crystal  symmetry  system  method  result  observed
Zr4GaZnC2  P-6m2  -  PBEsol  elastic constant C33 199.1 GPa; elastic constant C44 10.53 GPa; Poisson's ratio (Hill average) 0.367  -
tetragonal Mg$_{2}$Co$_{2}$Si  P4/mbm  on the lattice of Mg2Co2Ge  PBEsol  elastic constant C33 163.9 GPa; elastic constant C44 55.11 GPa; Poisson's ratio (Hill average) 0.263; longitudinal speed of sound in a polycrystal 6.247 km/s; transverse speed of sound in a polycrystal 3.542 km/s; elastic Debye temperature 480.8 K  -
tetragonal NbIr  P4/mmm  -  r2SCAN0  elastic constant C33 539 GPa; elastic constant C44 133 GPa; elastic constant C66 43.6 GPa  -
Zr3BC3  P4/mmm  -  HISS  elastic constant C33 557.9 GPa; elastic constant C44 119.2 GPa; Poisson's ratio (Hill average) 0.218; longitudinal speed of sound in a polycrystal 8.301 km/s; transverse speed of sound in a polycrystal 4.986 km/s; elastic Debye temperature 713.9 K  -
ceria (CeO$_{2}$)  -  -  r2SCAN+rVV10  elastic constant C33 370 GPa; elastic constant C44 58.5 GPa; elastic constant C66 58.5 GPa  C44 60 GPa (Brillouin scattering)
hexagonal WC  P-6m2  -  r2SCAN  elastic constant C33 992.9 GPa; elastic constant C44 314.2 GPa; Poisson's ratio (Hill average) 0.205; longitudinal speed of sound in a polycrystal 7.173 km/s; transverse speed of sound in a polycrystal 4.368 km/s; elastic Debye temperature 656.8 K  C33 972 GPa (single crystal, ultrasonic pulse-echo), C44 328 GPa (single crystal), Poisson's ratio 0.21 (ceramic), longitudinal speed of sound 6.9 km/s, transverse speed of sound 4.4 km/s (ceramic, 98.5% dense, sound velocity measurement), Debye temperature 493 K (hexagonal, calorimetric, computed per mole of metal atoms, not per mole of all atoms, low-temperature specific heat)
wolframite-type manganese tungstate  -  -  revTPSS  elastic constant C33 263 GPa; elastic constant C44 65.9 GPa; elastic constant C66 43.2 GPa  -
LiCaAlF6  P-31c  -  rev-vdW-DF2  elastic constant C33 106 GPa; elastic constant C44 51.2 GPa; elastic constant C66 38.4 GPa  -
rhombohedral LaAlO$_{3}$  -  -  HSEsol  elastic constant C33 422 GPa; elastic constant C44 129 GPa; elastic constant C66 101 GPa  C33 411 GPa (Brillouin scattering and ultrasound), C44 121 GPa (Brillouin scattering and ultrasound), C66 93 GPa (Brillouin scattering and ultrasound)
cubic GdB$_{6}$  Pm$\bar{3}$m  -  r2SCAN+D3  elastic constant C33 500 GPa; elastic constant C44 56.6 GPa; elastic constant C66 56.6 GPa  C44 42 GPa (single crystal, 200 K, ultrasonic)